We ran PET-OMat-S (machine-learned potential) on Al2BP3 (I-4m2, no. 119) (-1% strain applied along the [100] axis) and found that its direction-averaged lattice contribution to the thermal conductivity at 300 K is 46.30 W m-1 K-1, its lattice thermal conductivity perpendicular to the c axis at 300 K is 50.66 W m-1 K-1 and its directionally averaged lattice thermal conductivity at 300 K without isotope scattering is 46.66 W m-1 K-1.
When BAlN2 (R-3m) is calculated with PBEsol (remark: doubtful: the cell is unstable against strain in DFT), the C11 is 541.9 GPa, the C12 is 333.4 GPa, the C13 is 54.54 GPa, the C33 is 847.2 GPa and the C44 is 113.1 GPa.
When SnGd2S2I4 (C2/m, no. 12) is calculated with r²SCAN+rVV10, the magnetic moment is 0.00 μ_B/atom.
We ran r2SCAN on HfTa3C4 (I4/mmm, no. 139) and found that its C33 is 692.4 GPa, its C44 is 194.7 GPa, its Poisson's ratio νH in the Hill approximation is 0.212, its polycrystalline longitudinal sound velocity is 6.637 km/s, its vt (polycrystal) is 4.012 km/s and its Debye temperature from elastic constants is 586.8 K.
We ran r²SCAN+rVV10, from the optical spectrum on CuPtBa2P2 (P-6m2, no. 187) and found that its ħω_p (Drude) is 3.38 eV.
In experiments on Fe2O3 (hematite, R-3c), the density is 5.26 g/cm³ (specific gravity). When Fe2O3 (ferric oxide) (R3m, no. 160) is calculated with r²SCAN+U, the volumetric mass density is 4.90 g/cm^3.
Measurements on Tl2Te3 (C2/c) find a band gap of 0.7 eV (single crystal, conductivity and Hall effect). When Tl2Te3 (dithallium tritelluride) (Cc, no. 9) is calculated with HSE06, the theoretical band gap is 0.87 eV.
Experiment gives unstrained SrS (NaCl structure, Fm-3m) a smallest direct gap of 4.83 eV (2 K, at X). When NaCl-type strontium sulfide (-1% strain applied along the [001] axis) is calculated with HSE06@PBE, the theoretical minimum vertical band gap is 3.959 eV.
When PtRb2C2 (P-3m1, no. 164) (in the Cs2PtC2 lattice) is calculated with PBEsol, the lowest zone-centre optic mode frequency (negative when imaginary) is 29.80 cm^-1.
We ran r²SCAN+rVV10 on Ga4CaO7 (C2/c, no. 15) and found that its magnetic moment is 0.00 μ_B/atom.
We ran PBE+D3(BJ) on a 2D form of gamma-indium monoselenide (R3m, no. 160) (3 monolayers) and found that its cleavage energy is 0.32 J m-2.
We ran r²SCAN+U+rVV10, Reuss's bound at 300 K on Fe(OH)3 (ferric hydroxide) (Cc, no. 9) and found that its B_Reuss at 300 K at the r2SCAN+U level is 58 GPa.